Computed values

Task: estimate the r²SCAN result for cubic LaGaO3.
Answer: average Bader charge of La 2.17 e, average Bader charge of Ga 2.03 e and average Bader charge of O -1.40 e

Q: What does r²SCAN give for intermetallic ZrNi4Al3 (R-3m)?
A: The average volume of zirconium atoms by Bader partitioning is 13.8 Å³, the average volume of nickel atoms by Bader partitioning is 18.1 Å³ and the average volume of aluminum atoms by Bader partitioning is 6.3 Å³.

Q: What does r2SCAN+rVV10 with HSE06 band edges give for Hf(10-11) on top of HfSiO4(100) (remark: this method failed a lab check: a barrier's change between two metals on one substrate)?
A: The electron injection barrier is 1.86 eV and the hole injection barrier is 5.43 eV.

Task: estimate the r²SCAN result for BaRuF6 (barium ruthenium fluoride) (P-1).
Answer: shortest Ru–F bond length 1.89 Å and shortest Ba–F bond length 2.78 Å

Task: estimate the SCAN+rVV10 result for AlB4P3As2 (R3m).
Answer: hole effective mass mh* harmonically averaged over directions 0.373 m0

Task: estimate the HISS result for intermetallic Sr3Ag8In3 (C2/m).
Answer: D(E) averaged from about 0.4 eV below to about 0.4 eV above EF 0.392 states/eV per atom

Q: What does r2SCAN+rVV10 give for RbCaLaCl6 (rubidium calcium lanthanum chloride) (P-31c)?
A: The E(VB) − E(VB−1) is 0.00 eV.

Q: What does HSE give for ordered Cd0.25Zn0.75O (P3m1)?
A: The mean atomic volume is 13 Å³/atom.

Q: What does r2SCANh give for RbPb2Cl5 (P21/c)?
A: The calculated band gap is 4.7 eV.
When it is measured, the band gap is 4.83 eV (monoclinic).

Q: What does LDA give for intermetallic VNi (P4/mmm) (under uniaxial strain of +0.5% in the [001] direction)?
A: The D(E) averaged from about 0.2 eV below to about 0.2 eV above EF is 0.926 states/eV per atom and the average band velocity magnitude at EF is 3.655 10⁵ m/s.

Task: estimate the r²SCAN result for MoMgZn2 (P4/mmm) (on the lattice of MoAgZn2).
Answer: mean NN distance 2.700 Å and average distance from the Mg site to its 12 nearest neighbors 2.794 Å

Task: estimate the r²SCAN result for NbNiAs2 (niobium nickel arsenide) (Pnma).
Answer: mean atomic volume 15 Å³/atom
As measured, it has a volume of 15.42 Å³/atom (diffraction).

Task: estimate the r2SCAN+rVV10 result for Sr2AuP (strontium gold phosphide) (Fm-3m).
Answer: compression modulus 52 GPa

Q: What does r2SCAN+rVV10 give for Na3InSb2 (P21/c)?
A: The electron effective mass mn* (density of states) is 0.80 m0, the CB effective density of states at 300 K is 1.8e+19 cm^-3, the spacing of the two lowest CBs is 0.00 eV, the effective mass of holes is 0.44 m0, the mdh* is 0.69 m0 and the NV (300 K) is 1.4e+19 cm^-3.

Task: estimate the r²SCAN result for intermetallic La6Pt4Bi (Cmcm).
Answer: net spin moment 0.1 μ_B/atom

Q: What does r²SCAN give for ZnVTeO6 (C2/c)?
A: The TC is 27 K, the mean-field critical temperature is 44 K, the Curie-Weiss temperature θCW is 44 K, the spin wave (SW) bandwidth WSW is 44 meV, the quadratic spin-wave dispersion coefficient is 55 meV Å² and the Aex is 0.22 pJ/m.

Task: estimate the r²SCAN result for MgPt2AuO6 (magnesium platinum gold oxide) (Cmmm).
Answer: shear modulus of elasticity 54.4 GPa, E-modulus 149 GPa, ν 0.37, ρ 10.1 g/cm3, B 194 GPa and A^U 2.2

Q: What does r²SCAN give for ScTaC (Pmmn)?
A: The electric field gradient (EFG) Vzz at scandium nuclei is 2.69 ×10²¹ V/m², the electric field gradient asymmetry η at the scandium nucleus is 0.45, the Sc quadrupolar coupling constant CQ (absolute value) is 14.3 MHz, the Sc NQR frequency ν_NQR (highest line) is 3.00 MHz, the electric field gradient (EFG) Vzz at tantalum nuclei is -29.6 ×10²¹ V/m² and the electric field gradient asymmetry η at the tantalum nucleus is 0.13.

Q: What does r²SCAN give for intermetallic Nb2PtZn (Pmmm)?
A: The elastic modulus c44 is 121 GPa, the elastic modulus c55 is 27.7 GPa and the elastic modulus c66 is 135 GPa.

Q: What does r²SCAN give for Na4HgPu3S8 (sodium mercury plutonium sulfide) (R-3m)?
A: The mean atomic volume is 23 Å³/atom.

Task: estimate the HSE result for a Cd vacancy defect in Na3Cd2AsO6 (C2/m).
Answer: charge-state transition level (-/2-) referenced to the VBM 1.25 eV and charge-state transition level (-/2-) under the CBM 1.72 eV

Task: estimate the r2SCAN+D3(BJ) result for C4S6 (P21/c).
Answer: hole effective mass mh* harmonically averaged over directions 1.887 m0

Task: estimate the r2SCAN+rVV10 result for HgGa2Br6 (mercury gallium bromide) (C2/c).
Answer: calculated band gap 1.1 eV

Task: estimate the r2SCAN+rVV10 result for P21/c Ba3P14(010) on Pm-3m SrTiO3(110).
Answer: ideal work of separation 0.797 J m⁻², shortest nearest-neighbour distance across the interface 2.51 Å and interfacial dipole 0.599 eV

Q: What does r2SCAN + spin-orbit coupling give for holes in Ba3InB9O18 (P63/m)?
A: The thermopower at 600 K for a doping level of 1e+18 cm⁻³ is 761 uV/K, the thermopower at 600 K for a doping level of 1e+19 cm⁻³ is 562 uV/K, the thermopower at 600 K for a doping level of 1e+20 cm⁻³ is 364 uV/K and the thermopower at 600 K for a doping level of 1e+21 cm⁻³ is 166 uV/K.

Task: estimate the HSE06 + spin-orbit coupling result for holes in CaO2 (Immm).
Answer: thermopower at 600 K for a doping level of 1e+18 cm⁻³ 706 uV/K, thermopower at 600 K for a doping level of 1e+19 cm⁻³ 508 uV/K, thermopower at 600 K for a doping level of 1e+20 cm⁻³ 314 uV/K and thermopower at 600 K for a doping level of 1e+21 cm⁻³ 147 uV/K

Q: What does r2SCAN+rVV10 give for amorphous Zn80Ge20 oxide (remark: a learned potential made the glass)?
A: The average Born effective charge of Ge is 3.24 e, the average Born effective charge of O is -1.95 e and the average Born effective charge of Zn is 2.10 e.

Q: What does r2SCAN, for the best-conducting or the mean polarisation give for intermetallic IrSn2 (Fm-3m) (remark: above a zero of ε1 at 2.32 eV that is too damped to count)?
A: The ħω_p of the lowest plasmon (most conductive polarisation or polarisation average) is 16.45 eV.

Task: estimate the r²SCAN result for BaPt2As2 (barium platinum arsenide) (C2/m).
Answer: ε″ (interband, 0.5 eV) 4.6, ε″ (interband, 0.75 eV) 10, ε″ (interband, 1 eV) 11, ε″ (interband, 1.25 eV) 16, ε″ (interband, 1.5 eV) 21 and ε″ (interband, 2 eV) 16

Q: What does r²SCAN give for SrMg2Ni2 (I4/mmm)?
A: The ε″ (interband, 3 eV) is 9.1 and the ε″ (interband, 5 eV) is 2.0.

Task: estimate the r2SCAN+rVV10 result for Ba4Ta2O9(0001) with a VH2(111) overlayer (remark: this method failed a lab check: work of separation).
Answer: ideal work of separation 0.23 J m⁻²

Q: What does r²SCAN give for Sr2Pd5Sn3 (Ibam)?
A: The density of states at the Fermi level with spin-orbit coupling is 0.40 per eV per atom.